Computed values

* NbCrSr2O6 (space group No. 12): hybrid DFT (HSE06) (remark: not the ground state) computed energy band gap 3.30 eV [measured: NbCrSr2O6 (Fm-3m): band gap = 2.36 eV (diffuse reflectance)]
* Ni2Pd2Cu (space group Cmmm): DFT (r2SCAN) total magnetic moment per atom 0.39 Bohr magnetons per atom
* Sn2GaLa5 (space group No. 140): DFT (r2SCAN) fractional change in magnetic moment per fractional change in volume 1.65, bulk modulus B 39.3 GPa
* RhS2O6F2 (space group No. 2): r2SCAN+rVV10 nearest-neighbour S–O distance 1.43 Å, nearest-neighbour S–F distance 1.56 Å, nearest-neighbour Rh–O distance 2.07 Å
* As4Se2S3 (space group No. 15): r2SCAN+rVV10 shifted to the HSE06 gap computed absorption onset energy minus bandgap 0.36 eV, direct absorption edge (α = 10 μm⁻¹) 2.20 eV, theoretical maximum power conversion efficiency of a 0.5 μm thick solar cell from direct absorption 21.9 %
* HfTi2AuN (space group P4/mmm): DFT (r2SCAN) density 10.8 g cm⁻³
* CdK2SiSe4 (space group No. 121): DFT (r2SCAN) (remark: doubtful) m_e* 0.49 m0
* Ag6Te2Se (space group C2/m): r2SCAN+SOC (remark: The undoped crystal's own electrons and holes change the coefficient by 10 μV/K or more up to 10¹⁹ per cm³ at 300 K, up to 10²⁰ at 600 K and up to 10²⁰ at 900 K, and the second set's often at heavier doping and lower temperature too. Those values, of which some even have their sign reversed, hang on the gap, and on giving electrons and holes the same relaxation time. r2SCAN usually makes a gap too narrow. HSE06 gives these bands a gap of 0.07 eV) number density of carriers of each sign without doping at room temperature 1.4e+18 per cm³, number density of carriers of each sign without doping at 600 K 9.3e+18 per cm³, number density of carriers of each sign without doping at 900 K 2.3e+19 per cm³